Values from experiment

- C4H3Br2 (P-1, Z = 4, 297 K, diffraction): unit-cell volume (experimental) 540.6 Å³, or 15.02 Å³ per atom
- CsKMoP2O9 (P65, Z = 6, 296 K, diffraction): unit-cell volume (experimental) 1359 Å³, or 16.18 Å³ per atom